According to PBEsol, trigonal TaNbC in P3m1 (with the lattice vectors of TaNbN) has an e-ph resistivity at 300 K (I ∥ ab) of 24.72 micro-ohm cm, a ρ_ph(300 K) along c of 21.97 micro-ohm cm, a λ of 0.277 and a mean free path of electrons at 300 K of 10.70 nm.
At the PBEsol level, cubic TiRu₂Al in Fm-3m (with the lattice vectors of TiNi₂Al) shows a λ of 0.436 and a mean free path of electrons at 300 K of 5.330 nm.
According to PBEsol, trigonal Ag₂H in P-3m1 (remark: without LO-TO splitting) has an ω_max(Γ) of 440 cm-1.
According to r2SCAN+rVV10, orthorhombic LiRaPt₂Al₂ in Cmmm has a magnetic moment per atom of 0.00 μ_B/atom.
According to r2SCAN, trigonal BaSrIn₄P₄ in P-3m1 has an electron effective mass m* of 0.47 m₀.
At the r2SCAN level, triclinic Li₂Fe₄S₇ in P1 shows a crystallographic density D_x of 2.88 g/cc and a cohesive energy (E_coh) of 3.99 eV atom⁻¹.
According to WC, Cd in Fm-3m (remark: doubtful) has a density of states within about 0.4 eV of the Fermi energy of 0.370 states/eV per atom.
At the PBEsol level, delafossite CuGaO₂ in R-3m (biaxially strained by +2.4% in the (0001) plane) shows an average volume per atom of 11.4 Å^3/atom. In experiments on unstrained CuGaO2 (R-3m), the volume is 11.32 Å³/atom (diffraction).
According to VASP (PBEsol), a crystal of GaSe grown at anion share 1 and a temperature of 750 °C, with cadmium doping of 10^17.4 per cm³ has a log10 hole carrier concentration (cm-3) of 17.29, a log₁₀ of the charge carried by compensating defects in e per cm³ of 16, a log10 concentration at the solubility limit (at./cm³) of 17.95 and a supersaturation Δμ of -0.120 eV.
According to PBEsol, a neutral Sb interstitial in InGaAlSb3 in Cm (36-atom cell) (remark: doubtful) has a net spin magnetisation per cell of 0.208 μ_B and a maximum atom-resolved spin moment of 0.021 μ_B.
At the PBE+D3(BJ) level, GaAlPSb in Pmm2 shows a calculated E_g^dir of 0.421 eV.
According to r2SCAN, LaPtGe in P-6m2 has a calculated bandgap energy of 0.00 eV. Experiment gives LaPtGe (tI12 (LaPtSi type), I41md) a band gap of 0 eV (a metal, no gap).
At the revPBE level, TaMo in P4/nmm (2 + 2 superlattice) shows a calculated bandgap energy of 0.00 eV.
According to r2SCAN+rVV10, cubic Rb₂AgScCl₆ in Fm-3m has a magnetic moment per atom of 0.00 μ_B/atom.
At the HSE06 level, BaAg2SnS4 in I222 shows a calculated bandgap energy of 1.32 eV. Experimentally, it has a band gap of 1.88 eV (orthorhombic, single crystal).
According to PBEsol, orthorhombic BaIn₂ in Imma has a λ⟨ω²⟩ of 22 meV² and an ω_log of 9.2 meV.
According to r2SCAN+rVV10, CsNa2Sb in Pmmn has a crystallographic density D_x of 3.28 g/cc, an E_compound − E_competing phases of 5 meV per atom and a cohesive energy (E_coh) of 2.02 eV atom⁻¹.
According to PBE, orthorhombic CaSO₄ in Cmcm has a bulk elastic modulus of 59 GPa. In the lab, CaSO4 (Cmcm) shows a bulk modulus of 52.2 GPa (orthorhombic, single crystal, 298 K, Reuss value from single-crystal elastic constants).
According to PBE, triclinic LaCoNi₃B₄ in P-1 has an enthalpy of formation of -0.40 eV atom⁻¹.
At the r2SCAN level, Li16Sr6AgSi6 in Fm-3m shows a maximum on-site magnetic moment of 0.05 μ_B, a net magnetization of 0.02 T and a Fermi-level spin polarization magnitude of 57 %.
At the a learned potential, quasi-harmonic to first order, on a structure that the potential relaxed and DFT didn't level, NaBF4 in P6222 shows an α_L (directional avg., 300 K, ML potential) of 36.4 ppm/°C, a MLIP-predicted mode-averaged Gruneisen parameter at T = 300 K of 1.28, a thermal pressure coefficient αK_T at 300 K (MLIP) of 2.76 MPa/K, an a-axis CTE at 300 K (MLIP) of 17.2 ppm/°C, a linear thermal expansivity parallel to b at T = 300 K (machine-learned force field) of 17.2 ppm/°C and a thermal expansion coefficient along the c axis at 300 K from a machine-learned potential of 74.8 ppm/°C. When NaBF4 (Cmcm) is measured, the linear thermal expansion coefficient is 84.3 10⁻⁶/K (293 to 513 K, synchrotron powder XRD) and the linear thermal expansion coefficient is 24.9 10⁻⁶/K (along c, 293 to 513 K, synchrotron powder XRD).
At the r2SCAN+rVV10 level, FeO(OH) in Pm shows a crystallographic density D_x of 4.03 g/cc, an E_compound − E_competing phases of 120 meV per atom and a cohesive energy (E_coh) of 4.60 eV atom⁻¹. When FeO(OH) (goethite, Pnma) is measured, the density is 4.3 g/cm³ (specific gravity).
At the r2SCAN level, tetragonal LaZn₂Ga₂ in I4/mmm shows a smallest principal value of the phonon-limited resistivity tensor at 300 K of 13.12 micro-ohm cm, a resistivity anisotropy ρ_max/ρ_min of 1.17, a phonon contribution to the resistivity at 77 K (Ziman formula, r2SCAN meta-GGA) of 2.52 micro-ohm cm, a phonon-limited temperature coefficient of resistivity α (r2SCAN, 300 K) of 0.35 % per K, a τ_Drude (300 K, r2SCAN) of 13.3 fs and an intraband plasma energy at the r2SCAN level of 5.16 eV.
According to r2SCAN, tetragonal Sr₄Al₂Ti₂O₁₁ in I4/mmm has a crystallographic density D_x of 4.95 g/cc, an E_compound − E_competing phases of 37 meV per atom and a cohesive energy (E_coh) of 6.23 eV atom⁻¹.